First-principles data

## B4PAs2Sb [Pmm2, No. 25], +1% equibiaxial strain in (100), other strain components zero
GFN1-xTB (tight binding) results
calculated smallest valence-to-conduction band gap at the same k-point: 1.110 eV

## half-Heusler TiPtGe [F-43m]
HSE06 hybrid DFT results
calculated smallest valence-to-conduction band gap at the same k-point: 2.552 eV

## Cu2InYTe4 [P2/m, No. 10]
evGW@r2SCAN results
calculated smallest valence-to-conduction band gap at the same k-point: 0.294 eV
median optical excitation energy: 3.235 eV

## MgCu2SiS4 [Pmn21], +1% biaxial strain in the (001) plane, other dimensions held
r2SCAN0 results
calculated smallest valence-to-conduction band gap at the same k-point: 3.987 eV
expt.: unstrained MgCu2SiS4 (Pmn21): optical gap 3.2 eV (at an unstated temperature, by diffuse reflectance)

## ordered In0.5Al0.5N [I-42d, No. 122], -1% [001] uniaxial strain
HSE06 hybrid DFT results
calculated smallest valence-to-conduction band gap at the same k-point: 2.535 eV
expt.: In0.5Al0.5N (alloy, wurtzite, P63mc): optical gap 2.56 eV (film, sputtered on sapphire, degenerate n-type 10^20-10^21 cm-3, Burstein-Moss shifted)

## TlK2AsF6 [R3, No. 146]
DSH results
calculated smallest valence-to-conduction band gap at the same k-point: 7.836 eV

## TlLi2PO4 [I-42m, No. 121]
DSH results
calculated smallest valence-to-conduction band gap at the same k-point: 5.812 eV

## Al2B4N5Sb [R3, No. 146]
B3PW91 results
calculated smallest valence-to-conduction band gap at the same k-point: 4.054 eV

## Li3PSe4 [Pmn21], at 3 GPa
HSE06 hybrid DFT results
calculated smallest valence-to-conduction band gap at the same k-point: 2.989 eV

## rhombohedral indium sesquioxide, [1-100], [11-20] shear strain component = +4.5%
DFT (PBEsol) results
calculated smallest valence-to-conduction band gap at the same k-point: 1.078 eV
expt.: unstrained In2O3 (cubic bixbyite, Ia-3): band gap 2.7 eV (single crystal, photoemission)

## Zn6S5Se [R3m, No. 160]
DD-PBE0 results
calculated smallest valence-to-conduction band gap at the same k-point: 2.914 eV

## chalcopyrite CdSiAs2 [I-42d]
revM06 results
calculated smallest valence-to-conduction band gap at the same k-point: 2.792 eV
expt.: band gap 1.55 eV (chalcopyrite, 298 K, direct)